Computed values

crystal; symmetry; system; functional; remark; result; measured
InMgSc6 (101) surface; P4/mmm; outermost layer half a plane of ScMg, subsurface 2 Sc; r2SCAN; -; "surface relaxation Δz of the outer Mg atoms (relative to the slab center, outward positive) -0.16 Å; surface relaxation Δz of the outer Sc atoms (relative to the slab center, outward positive) -0.19 Å"; -
Co16Hf6Si7; Fm-3m; -; r2SCAN; -; "highest spin moment in any atom-centred sphere 1.13 Bohr magnetons; energy difference E_non-AM − EAM between the most stable non-altermagnetic and altermagnetic orders -61 meV per magnetic atom"; -
CoTa; Cmcm; -; r2SCAN; -; average formation energy E_f for a vacancy set 2.56 eV; -
Nb2AcRbO7; P4/mmm; -; r2SCAN; -; "me* (DOS) 1.6 m₀; CB effective density of states at 300 K 5.1e+19 cm⁻³; ΔE to next CB 0.02 eV; effective hole mass 2.2 m₀; hole density-of-states effective mass 5.2 m₀; effective density of states in the valence band at 300 K 3e+20 cm⁻³"; -
CdSc3N; Pm-3m; -; optB88-vdW; -; frequency of the lowest Γ-point optical mode (negative values denote imaginary frequencies) 133.4 cm^-1; -
zinc diarsenide; P2_1/c; P on the As site (PAs), Wyck. 4e, frac. coords 0.07 0.74 0.89, defect's lowest-energy growth limit; r²SCAN with HSE06 band edges; -; "formation energy at the VBM for charge state +1 0.25 eV; formation energy at the VBM for charge state 0 0.00 eV"; -
Ca2MgB2O6; C2/m; evaluated at temperature T = 300 K; r2SCAN; -; "wavenumber below which modes carry 50% of the heat in a polycrystal with 100 nm grains 118 cm^-1; wavenumber below which modes carry 90% of the heat in a polycrystal with 100 nm grains 330 cm^-1"; -
NpCu2Tl2S4; C2/m; evaluated at temperature T = 300 K; r2SCAN; -; "median mean free path of heat-carrying phonons 4.3 nm; v_median of heat-carrying phonons 1.3 km/s; median τ of heat-carrying phonons 4.6 ps"; -
Sr2AuN; R3m; -; r2SCAN; -; "principal component of the electric field gradient at the nitrogen site 1.20 ×10²¹ V/m²; N quadrupolar asymmetry parameter ηQ 0.00; absolute value of eQV_zz/h at the nitrogen nucleus 0.593 MHz; highest N NQR frequency 0.445 MHz"; -
Ga5CoLu; P4/mmm; -; r2SCAN; -; Fermi-level density of states 0.25 per eV per atom; -
CoTaSi; Pnma; -; r2SCAN; -; heat of formation -0.68 eV per atom; -
Rb3Sr2PaS6; C2/m; -; r²SCAN+rVV10; -; "average Bader volume per Rb atom 28.5 Å³; average Bader volume per Sr atom 19.1 Å³; average Bader volume per Pa atom 18.9 Å³; average Bader volume per S atom 35.4 Å³"; -
sodium triselenide; Pnma; P on the Se site (PSe), 4c site (0.38, 0.25, 0.2), most favorable growth conditions for this defect; r²SCAN with HSE06 band edges; -; formation energy for EF in the middle of the band gap 1.57 eV; -
MoVAlO6; P4_2nm; -; r²SCAN+U; -; "mean atomic spin moment of vanadium including its induced spin density 1 Bohr magnetons; mean atomic spin moment of molybdenum including its induced spin density 1 Bohr magnetons"; -
kukharenkoite-(Ce) (Ba2CeC3O9F); -; -; r²SCAN+U; -; average volume per atom 13.5 Å³ per atom; volume 13.60 Å³/atom (diffraction)
Y8Zn2S; C2/m; -; r2SCAN; -; "Y 4d electron count per atom (filled states) 2.1; occupied Y 4d band center relative to the Fermi level -1.19 eV; Zn 3d electron count per atom (filled states) 9.9; occupied Zn 3d band center relative to the Fermi level -7.15 eV; S 3p electron count per atom (filled states) 4.6; occupied S 3p band center relative to the Fermi level -4.99 eV"; -
Ca2LaAgF8; I4/mmm; at 300 K; r2SCAN; -; "κ_lat 2.8 W m-1 K-1; κL (isotopically pure) 2.9 W m-1 K-1; lattice thermal conductivity including grain-boundary scattering (100 nm grains) 2.2 W m-1 K-1; lattice component of thermal diffusivity 1.1 mm²/s; constant-volume heat capacity 2.54 MJ/(m³ K); heat-capacity-weighted mean anharmonic linewidth relative to frequency (%) 5.0"; -
Hf4CoAg; P4/mmm; -; r2SCAN; -; magnetization M 0.00 Bohr magnetons per atom; -
hexagonal La2O3; P-3m1; Ge on La's site next to a vacancy of La; HSE06; "some electrons of Ge_La–v_La(-6) may be the host's own; Ge_La–v_La(-6) may not be converged; Ge_La–v_La can rearrange into a lower defect; the host may rearrange around Ge_La–v_La(-6)"; E_bind (Ge_La^3- + V_La^3- -> (Ge_La–V_La)^6-, > 0 is attractive) -0.72 eV; -
Ag4MnTe4; I-42m; -; r²SCAN+rVV10; -; magnitude of the Mn spin magnetic moment with spin-orbit coupling 4.21 Bohr magnetons; -
Ir3Sc2Si4; Cmce; -; r2SCAN; -; "free-carrier plasma energy without interband screening 3.36 eV; smallest eigenvalue of the unscreened plasma frequency tensor 2.98 eV; lowest plasmon frequency 20.18 eV; absorptance averaged over the solar spectrum in the opaque limit 47 %; visible light transmittance of a 10 nm film 30 %; hyperbolic bandwidth 0.00 eV"; -
ZnNi6Sb; P-6m2; -; r2SCAN; -; Fermi-level density of states 0.63 per eV per atom; -
1T-SnSeS; -; -; r²SCAN+rVV10 and r²SCAN; signs depend on the cell's orientation; "piezoelectric modulus d15 -5.9 pC/N; piezoelectric modulus d22 1.7 pC/N; piezoelectric modulus d31 0.2 pC/N; piezoelectric modulus d33 -2.6 pC/N"; -
RuNaCsBr6; C2; -; r²SCAN+rVV10; -; me* 30.00 m₀; -
PdNiCuSe4; Imma; -; r2SCAN; -; "nearest-neighbour bond length d(Cu–Se) 2.39 Å; nearest-neighbour bond length d(Ni–Se) 2.44 Å; nearest-neighbour bond length d(Pd–Se) 2.51 Å"; -
Na3Pm2B3O9; Amm2; -; r²SCAN shifted to the HSE06 gap; -; "n (E ∥ a, λ = 589 nm) 1.73; index of refraction for b-polarized light (589 nm) 1.74; refractive index n in the crystallographic c direction at λ = 589 nm 1.72"; -
tribarium diantimonide; I-42d; -; r²SCAN+rVV10; -; "me* (DOS) 0.45 m₀; CB effective density of states at 300 K 7.7e+18 cm⁻³; ΔE to next CB 0.38 eV; effective hole mass 0.71 m₀; hole density-of-states effective mass 1.1 m₀; effective density of states in the valence band at 300 K 2.8e+19 cm⁻³"; -
C10H12La2O16; P2_1/c; N on the O site (NO), Wyckoff position 4e at (0.03, 0.7, 0.1), chemical potentials fixed by the host's decomposition products; r²SCAN+rVV10 with HSE06 band edges; -; formation energy for EF in the middle of the band gap 1.82 eV; -
monoclinic gallium telluride; C2/m; F on the Te site (FTe), 4i site at (0.04, 0, 0.33), under the growth conditions most favorable for the defect; r²SCAN+rVV10 with HSE06 band edges; -; formation energy for EF in the middle of the band gap 1.54 eV; -
ZnHg4S5; I-4m2; uniaxially strained by +0.5% along [100]; r2SCAN; -; "length of lattice vector c 29.34 Å; crystallographic density Dx 6.928 g/cc; ⟨dNN⟩ 2.503 Å; d_min(Hg–first shell) 2.558 Å; maximum first-shell bond length around mercury 2.562 Å; mean ε_trans -0.177 %"; -
ReTaB; Pmma; -; r2SCAN; -; magnetization M 0.00 Bohr magnetons per atom; -
La6AgIn2; P-62m; -; r2SCAN; -; heat of formation -0.36 eV per atom; -